Simulation summary

When tetragonal AuAg2Zn (P4/mmm, No. 123) is calculated with PBEsol, the formation energy is -0.1 eV/atom.

We ran r2SCAN+rVV10 on MnPS4 (C2/m) and found that its formation energy is -0.5 eV/atom.

When a WSe2 (0001)/CsF (100) stack is calculated with r2SCAN+rVV10, the work of separation is 0.241 J/m², the shortest distance across is 3.78 Å and the interface dipole is 0.222 eV.

We ran r2SCAN+rVV10 on rhombohedral YOCl (yttrium oxychloride) (R-3m, No. 166) (T/K = 300) and found that its median free path (heat carriers) is 48 nm, its median speed (heat carriers) is 3.0 km/s and its median lifetime (heat carriers) is 14 ps.

When NaCaMgAlSi4O12 (C2) is calculated with r2SCAN, the volume is 10 Å³/atom.

We ran MEAM (force field) on rhombohedral Rh (rhodium) (R-3m, No. 166) (at a pressure of 4.5 GPa) and found that its volume is 14 Å³/atom. As measured, Rh (Fm-3m) at ambient pressure has a volume of 13.75 Å³/atom (diffraction).

We ran r2SCAN on tetragonal Y5Al (P4/mmm, No. 123) and found that its density is 4.31 g/cm³.

We ran r2SCAN on orthorhombic LaSc2Ge4 (Immm, No. 71) and found that its states at the Fermi level is 0.38 per eV per atom.